Simulation summary

formula, space group, case, method, remark, result, experiment
SrY4Se5, "R-3m, no. 166", "Lu replacing Y (Lu_{Y}) (site 2 of 2), 25% Lu-doped", rMS-RPBEl, -, D(E) averaged from about 0.4 eV below to about 0.4 eV above E_F 0.399 states/eV per atom, -
Ru2RhCo2Al5, "P1, no. 1", "Pt replacing Co (Pt_{Co}) (14-fold site), 1/6 substitution", r²SCAN, -, D(E) averaged from about 0.4 eV below to about 0.4 eV above E_F 0.330 states/eV per atom, -
Ti3Au3Zn3AlGa2, "P-1, no. 2", -, BEEF-vdW, -, D(E) averaged from about 0.4 eV below to about 0.4 eV above E_F 0.658 states/eV per atom; ΔH_mix relative to TiAuZnGa (Pmmm) and TiAuZnAl (Pmmm) 0.205 meV atom⁻¹, -
ZrMoS2Te2, "P3m1, no. 156", -, r²SCAN, -, D(E) averaged from about 0.4 eV below to about 0.4 eV above E_F 0.356 states/eV per atom, -
K2HfTaO6, "Fm-3m, no. 225", "Cs replacing K (Cs_{K}), 1/8 substitution", GGA-PBEsol, -, D(E) averaged from about 0.4 eV below to about 0.4 eV above E_F 0.538 states/eV per atom, -
La2Pt8NiPd, P6/mmm, -, GGA-PBEsol, -, D(E) averaged from about 0.4 eV below to about 0.4 eV above E_F 0.724 states/eV per atom; polycrystalline shear modulus in the Voigt-Reuss-Hill approximation 81.08 GPa; Young's modulus (Voigt–Reuss–Hill average) 213.7 GPa; maximum phonon frequency at Γ (simulation cell) 300.7 cm⁻¹; ΔE relative to the P-6m2 configuration -15.49 meV atom⁻¹; Poisson's ratio (Hill) 0.318, -
1T-hafnium ditelluride, -, "Al replacing Hf (Al_{Hf}), 1/9 substitution", r²SCAN, -, D(E) averaged from about 0.4 eV below to about 0.4 eV above E_F 0.195 states/eV per atom, -
TiVMo2N4, "P-6m2, no. 187", "C replacing N (C_{N}) (next to 3 Mo and 3 V), 1/16 substitution", r2SCAN+SOC, -, D(E) averaged from about 0.4 eV below to about 0.4 eV above E_F 0.391 states/eV per atom, -
Pt8B3C, "P4/mmm, no. 123", -, SCAN, -, D(E) averaged from about 0.4 eV below to about 0.4 eV above E_F 0.293 states/eV per atom, -
La6Al2NO, "Fm-3m, no. 225", -, r2SCAN+SOC, -, D(E) averaged from about 0.4 eV below to about 0.4 eV above E_F 0.527 states/eV per atom, -
Sr6LiMgIn4, "C2/m, no. 12", -1% axial strain in the [100] direction, HISS, -, D(E) averaged from about 0.4 eV below to about 0.4 eV above E_F 0.591 states/eV per atom, -
MgSc2Ni, P4/mmm, "Pb substituting for Mg, 1 in 8", GGA-PBEsol, -, D(E) averaged from about 0.4 eV below to about 0.4 eV above E_F 0.786 states/eV per atom, -
Pd4Zn2SnGe, "P4/mmm, no. 123", "neutral Zn vacancy (V_{Zn}) (8-fold site), 32-atom host supercell", r2SCAN+D3(BJ), -, D(E) averaged from about 0.4 eV below to about 0.4 eV above E_F 0.392 states/eV per atom, -
Rh7Ga, "Fm-3m, no. 225", "Al replacing Ga (Al_{Ga}), 1/4 substitution", GGA-PBEsol, -, D(E) averaged from about 0.4 eV below to about 0.4 eV above E_F 1.023 states/eV per atom, -
Cu3Au-type CrPt3, -, -, r²SCAN, -, D(E) averaged from about 0.4 eV below to about 0.4 eV above E_F 1.057 states/eV per atom; spin polarisation near the Fermi level 50.98 %; highest spin moment of any atom 3.151 μ_B, "ordered moment = 2.88 μB (for Cr, polarized neutron diffraction)"
AgInGa2, P4/mmm, -, MS1, -, D(E) averaged from about 0.4 eV below to about 0.4 eV above E_F 0.350 states/eV per atom, -
Ti3Mo2Zr3C8, "P3m1, no. 156", -, SCAN, -, D(E) averaged from about 0.4 eV below to about 0.4 eV above E_F 0.514 states/eV per atom, -
hcp tantalum, "P63/mmc, no. 194", -, DFT-LDA, -, D(E) averaged from about 0.4 eV below to about 0.4 eV above E_F 1.232 states/eV per atom, -
Ni8As2P, "C2/m, no. 12", (001) in-plane biaxial strain of +1.6%, HISS, -, D(E) averaged from about 0.4 eV below to about 0.4 eV above E_F 0.282 states/eV per atom, -
VMo, "Cmmm, no. 65", -, r2SCAN+SOC, -, D(E) averaged from about 0.4 eV below to about 0.4 eV above E_F 0.900 states/eV per atom, -
ordered Hf0.4Zr0.6N, "I4/mmm, no. 139", "neutral Hf vacancy (V_{Hf}), 50-atom host supercell", r²SCAN, -, D(E) averaged from about 0.4 eV below to about 0.4 eV above E_F 0.259 states/eV per atom, -
Sn5Te6, "C2/m, no. 12", -, MS-PBEl, -, D(E) averaged from about 0.4 eV below to about 0.4 eV above E_F 0.498 states/eV per atom, -
Al3NPSb, Cm, -, LAK, -, D(E) averaged from about 0.4 eV below to about 0.4 eV above E_F 0.101 states/eV per atom, -
MoIr3, P63/mmc, "Au substituting for Ir, 1 in 18", r²SCAN, -, D(E) averaged from about 0.4 eV below to about 0.4 eV above E_F 0.661 states/eV per atom, -
Mg2Ni3As, "R-3m, no. 166", "neutral Ni vacancy (V_{Ni}), 24-atom host supercell", r²SCAN, -, D(E) averaged from about 0.4 eV below to about 0.4 eV above E_F 0.476 states/eV per atom, -
CaMgGa2Al, "F222, no. 22", -, TM, -, D(E) averaged from about 0.4 eV below to about 0.4 eV above E_F 0.262 states/eV per atom, -
LaNiSb2, P4/nmm, "neutral Sb interstitial, 32-atom cell", BEEF-vdW, -, D(E) averaged from about 0.4 eV below to about 0.4 eV above E_F 0.527 states/eV per atom, -
Ti4TaV3Si8, "Pmm2, no. 25", "neutral vanadium antisite on the Ti site (site 4 of 4), 32-atom host supercell", OFR2, -, D(E) averaged from about 0.4 eV below to about 0.4 eV above E_F 0.621 states/eV per atom, -
Ti2CGe, R-3m, -, MS2, -, D(E) averaged from about 0.4 eV below to about 0.4 eV above E_F 0.519 states/eV per atom, -
SrCoInO6, "P-31c, no. 163", -, r²SCAN, doubtful: two programs disagree under PBEsol, D(E) averaged from about 0.4 eV below to about 0.4 eV above E_F 0.597 states/eV per atom; spin polarisation near the Fermi level -99.90 %; highest spin moment of any atom 1.345 μ_B, -
Sc4BiSb3Te4, "I4mm, no. 107", at the lattice parameters of Sc4BiSb3Se4, GGA-PBEsol, -, D(E) averaged from about 0.4 eV below to about 0.4 eV above E_F 0.395 states/eV per atom, -
Ba6SrCa2Zn3, "Cmm2, no. 35", -, r²SCAN, -, D(E) averaged from about 0.4 eV below to about 0.4 eV above E_F 1.121 states/eV per atom; maximum phonon frequency at Γ (simulation cell) 139.7 cm⁻¹; ΔH_mix relative to Ba2SrZn (P4mm) and Ba2CaZn (P4mm) 1.971 meV atom⁻¹, -